DFT results

compound, space group, system, theory, remark, result, lab value
γ-WO₃, -, "substitutional niobium on the tungsten site, at (0.47, 0.53, 0.72) on a 4e lattice site", r2SCAN with HSE06 band edges, -, N_unpaired (q = +2) 1; N_unpaired (q = +1) 0.00; N_unpaired (q = -1) 0.00, -
FeMnSi, P3m1, -, hybrid DFT (HSE06), -, calculated Eg 0.00 eV, -
LaYIn6, P4/mmm, -, DFT (r2SCAN), -, ρ_calc 7.39 g/cm3; decomposition energy (negative if stable) 3 meV atom⁻¹; cohesion energy 3.37 eV per atom; N(EF) 0.51 per eV per atom, -
Sr4N2HBr, R-3m, -, DD-PBE0, -, calculated Eg 3.34 eV, -
Co₃K₂F₈, C2/m, -, r2SCAN+U shifted to the HSE06 gap, -, refractive index extrapolated to infinite wavelength 1.44; electronic part of the relative permittivity (εel) 2.07; n at 589 nm 1.45; static electronic birefringence 0.016; Δn(589 nm) 0.017; Abbe number (νd) 75, -
Fm-3m Co2MnGe(110) on Pnma YScO3(001), -, -, r2SCAN+rVV10, this method failed a lab check: work of separation, ideal work of separation (W_sep) 1.80 J m-2, -
Eu3BiO7, P-1, -, DFT (r2SCAN), -, 5d orbital population per Eu atom (occupied states) 1.1; centre of gravity of the occupied Eu 5d states with respect to the top of the valence band -3.07 eV; 4f orbital population per Eu atom (occupied states) 6.2; centre of gravity of the occupied Eu 4f states with respect to the top of the valence band -1.15 eV; 6s orbital population per Bi atom (occupied states) 1.0; centre of gravity of the occupied Bi 6s states with respect to the top of the valence band -9.51 eV, -
CaVNiP2, I-4m2, -, DFT (r2SCAN), -, ε2^inter(0.5 eV) 14; ε2^inter(0.75 eV) 17; ε2^inter(1 eV) 18; ε2^inter(1.25 eV) 16; ε2^inter(1.5 eV) 17; ε2^inter(2 eV) 17, -
InO, I4/mmm, at 8 gigapascals, DFT-PBEsol, -, average volume per atom 16.7 Å³ per atom, -
KCdSbBr6, P312, -, r2SCAN+rVV10, -, m*_DOS (electrons) 1.6 mₑ; NC (300 K) 5.2e+19 cm⁻³; spacing of the two lowest CBs 0.31 eV; mh 4.5 mₑ; density of states effective mass of holes 8.7 mₑ; effective density of states in the valence band at 300 K 6.5e+20 cm⁻³, -
"interface of BaTi₀.₅Zr₀.₅O₃ with PbSnO₃, strained to PbSnO₃ (001)", -, -, a dielectric-dependent hybrid + spin-orbit coupling, -, valence band lineup (BaTi0.5Zr0.5O3 measured from PbSnO3) -0.536 eV; calculated Eg(BaZr₀.₅Ti₀.₅O₃) 4.097 eV; calculated Eg(PbSnO₃) 3.003 eV, -
Au₄Sr₃, Immm, -, DFT (r2SCAN), -, C11 61.8 GPa; C12 38.6 GPa; C13 27.0 GPa; C22 76.5 GPa; C23 43.3 GPa; C33 85.9 GPa, -
Pd₄Zr₃Ge₂Si₂, C2/m, "neutral zirconium monovacancy (6-fold site), supercell size: 33 atoms, reference: pure elements", r2SCAN+D3(BJ)-ATM, -, defect formation enthalpy ΔHf 3.20 eV, -
C₇H₆Cl₂N₄, P2₁/c, -, r2SCAN+rVV10 with HSE06 band edges, -, n-type doping limit below the CBM 0.53 eV, -
KSr2Hg2V3O12, I41/acd, temperature: 300, Boltzmann equation in r2SCAN, -, "r2SCAN BTE lattice thermal conductivity at 300 K, averaged over x, y and z 1.31 W/m-K; lowest principal lattice thermal conductivity at 300 K from the phonon Boltzmann equation with r2SCAN force constants 1.06 W/m-K; max-to-min anisotropy ratio of the phonon thermal conductivity at 300 K from r²SCAN BTE calculations 1.35; mean relative phonon linewidth at 300 K (r2SCAN) 4.2 %; off-diagonal share of κ_lat at 300 K with the r2SCAN meta-GGA 48 %", -
Al₂Mn₂LaC, P4/mmm, -, DFT (r2SCAN), -, magnitude of the Mn quadrupole coupling constant 45.4 MHz; highest ν_NQR(Mn) 13.6 MHz; Vzz(Al) -0.06 ×10²¹ V/m²; η of the EFG at Al 0.00; magnitude of the Al quadrupole coupling constant 0.221 MHz; highest ν_NQR(Al) 0.066 MHz, -
In₃RuLa₂, P6₃/mmc, -, DFT (r2SCAN), -, heat of formation -0.52 eV per atom, -
calcite-type VBO3, R-3c, -, r2SCAN+U, -, magnetization M 0.40 μ_B/atom, net moment 0.362 μB/atom (from static magnetisation)
BiRuMg, I4/mmm, -, DFT (r2SCAN), "metallic, and in good metals electrons carry most of the heat", "bulk modulus divided by modulus of rigidity 1.85; longitudinal sound velocity 3.85 km/s; S-wave velocity VS 2.16 km/s; mean sound velocity vm 2.40 km/s; Debye temperature 261 K; κL,min 0.60 W/m-K", -
TaNi2Al, Fm-3m, -, hybrid DFT (HSE06), without LO-TO splitting, highest Γ-point phonon frequency 302 cm-1, -
Tm₁₀S₁₉, P4₂/n, -, DFT (r2SCAN), -, heat of formation -2.05 eV per atom, -
Ga3AlNP3, Pmm2, -, PET-MAD-S 1.6 (machine-learned potential), -, heat of formation -0.45 eV per atom, -
(110) CuY₅Te₄ surface, I4/m, 20.1 Å thin film, DFT (r2SCAN), -, E_surf 0.57 J m-2, -
GaRu₃W₂, P4/mmm, -, DFT (r2SCAN), -, "plasma frequency 6.44 eV; Fermi velocity vF (rms) 5.58 ×10⁵ m/s; figure of merit ρ0λ 7.09 ×10⁻¹⁶ Ω m²; ωp,min 4.55 eV; highest plasma frequency ωp in any direction 7.20 eV; ρλ product along the best axis 5.70 ×10⁻¹⁶ Ω m²", -
AgAu₂Sb, Pmmm, -, DFT (r2SCAN), -, NN Au–Sb separation 2.82 Å; NN Au–Ag separation 2.87 Å, -
monolayer PbI2 on Ru(10-11), -, -, r2SCAN+rVV10, the sheet didn't stay whole, unrelaxed interfacial cleavage energy 1.72 J m-2; interfacial spacing 2.28 Å; work function Φ of the contact 5.05 eV; E_vac(with sheet) − E_vac(without sheet) -0.274 eV, -
BeGa2S4, I-42m, (001) surface, DFT (r2SCAN), -, E_surf 0.66 J m-2, -
Ti12Al4C7P, P-3m1, middle pair, r2SCAN+D3(BJ)-ATM, doubtful, energy of the pair relative to the two isolated defects 0.315 eV, -
Sn₂Pd₉Fe, P4/mmm, -, DFT (r2SCAN), -, NN Fe–Pd separation 2.72 Å; NN Pd–Pd separation 2.72 Å; NN Pd–Sn separation 2.81 Å, -
CsCeZn2Br8, R-3, -, r2SCAN+U, -, energy separation between the spin-up and spin-down valence band maxima 0.30 eV; opposite-spin conduction band edge above the CBM 0.85 eV, -
CaRuGe2, P21/m, -, DFT (r2SCAN), -, C46 -6.2 GPa, -
CrTi2O5, P-1, -, r2SCAN+U, -, E_f(V_O) at the surface 4.70 eV, -